Simulation summary

[DFT-HSE06] ordered Ge0.75Si0.25(11-20) surface (space group P3m1), slab thickness 7.9 Å, H-passivated: calculated band gap Eg = 2.1 eV
[DFT-r2SCAN] KLi2H3S3 (space group Cm): E_form = -0.8 eV per atom
[r2SCAN+rVV10] Rb2Ni3Se4 (space group Fmmm): ρ_calc = 5.10 g/cm³, atomization energy per atom = 3.77 eV per atom
[PET-MAD-S 1.6 (machine-learned potential)] rutile SnO2, (001) biaxial strain, ε = +3%: average lattice thermal conductivity at room temperature = 36.74 W m-1 K-1, κ_lat ⊥ c at room temperature = 26.94 W m-1 K-1, c-axis component of the lattice thermal conductivity tensor at room temperature = 56.35 W m-1 K-1, average lattice thermal conductivity of the isotopically pure crystal at room temperature = 38.83 W m-1 K-1 [expt.: unstrained SnO2 (P42/mnm): thermal conductivity 0.295 W/(cm K) (ceramic, 338.2 K, 98 wt% SnO2, bulk density 6.5 g/cm3), thermal conductivity 98 W/(m K) (along c, 300 K); unstrained SnO2 (rutile, P42/mnm): thermal conductivity 55 W/(m K) (in the basal plane)]
[r2SCANh] Ca2MgMoO6 (space group R3): net magnetic moment μ = 0.0 Bohr magnetons per atom
[phonons alone in r2SCAN, at 300 K] LuNbB4 (space group P6/mmm): electron λ_mfp (300 K, r2SCAN) = 23.7 nm
[r2SCAN+rVV10] Zr2P2S (space group P-3m1): V/N = 19 Å^3/atom
[DFT-PBE] ordered RbI0.25Cl0.75 (space group Pm-3m): calculated band gap Eg = 4.3 eV
[DFT-PBEsol] LiSb(BO3)2 (space group R-3): V/N = 10 Å^3/atom
[DFT-r2SCAN] TiCoNiAl (space group P4mm): net magnetic moment μ = 0.3 Bohr magnetons per atom
[DFT-r2SCAN] CsAuGa (space group Cmce): ρ_calc = 5.79 g/cm³, atomization energy per atom = 2.49 eV per atom, D(EF) = 0.564 per eV per atom
[HSE06@PBE] TaNbO5 (space group Pm), pressurized to 12 GPa: calculated minimum direct band gap = 5.165 eV
[DFT-PBEsol] LiPN2 (space group I-42d): cell length a = 4.531 Å, unit-cell edge length c = 7.258 Å, ρ_calc = 2.938 g/cm³, avg. NN distance rNN = 1.754 Å [expt.: a = 4.575, c = 7.118 Å (quoted from Schnick and Luecke)]
[r2SCAN+rVV10] Na2GeSe3 (space group Cmc2_1): E_form = -0.8 eV per atom
[DFT-r2SCAN] Na3Mn3BiP2 (space group C2/m): E_form = -0.6 eV per atom
[r2SCAN+rVV10] trigonal Cs3Bi2Br9: V/N = 38 Å^3/atom [expt.: volume 38.79 Å³/atom (diffraction)]